Calculated properties

## cobalt(III) phosphate in Cmcm
r2SCAN+U results
energy above hull (E_hull): 15 meV/atom
D_calc: 4.01 g/cm3

## BiCaCuS3 in P2_1/m
HSE06 + spin-orbit coupling results
undoped Seebeck coefficient α at 600 K (scattering rate ∝ DOS): -687 μV K⁻¹
undoped Seebeck coefficient α at 900 K (scattering rate ∝ DOS): -383 μV K⁻¹

## Cu2InPt9 in P4/mmm
r2SCAN results
⟨ε_2^inter⟩ (800–2500 nm): 58

## KF (100)/CsF (100) heterojunction
r2SCAN+rVV10 with HSE06 band edges results
valence band step from the substrate to the film: -0.429 eV
conduction band step from the substrate to the film: 0.626 eV

## Au2PdSn2 in C2/c
r2SCAN results
DOS(E_F) (with SOC): 0.32 per eV per atom

## MnO6PaPt in C2/c, 300 K
r2SCAN results
100 × F_cubic/F_harmonic at classical thermal displacements: 15
four-phonon percentage of the total scattering rate of heat-carrying phonons: 3
percentage contribution of tunneling to thermal conductivity: 6

## CuGeNi4 in C2/m
r2SCAN results
spectral width of the hyperbolic regime: 0.00 eV
⟨ε_2^inter⟩ (800–2500 nm): 42

## Mn2NZn in Cmcm
r2SCAN results
D_calc: 6.69 g/cm3
formation energy with respect to competing phases: 16 meV/atom
E_coh: 3.57 eV atom⁻¹
N(E_F): 0.30 per eV per atom

## K2PuSnS4 in P2/m
r2SCAN+rVV10 results
CBM effective mass: 9.00 m₀

## Ca9B2C4Cl8 in Cmcm
r2SCAN results
V/N: 20.5 A^3/atom
expt.: volume 20.50 Å³/atom (diffraction)

## Be4O5Zn in Cmc2_1
HSE06 results
calculated E_g (direct): 6.70 eV

## ordered Rb0.5K0.25Na0.25Br in P2/m
r2SCAN+rVV10 results
V/N: 35.0 A^3/atom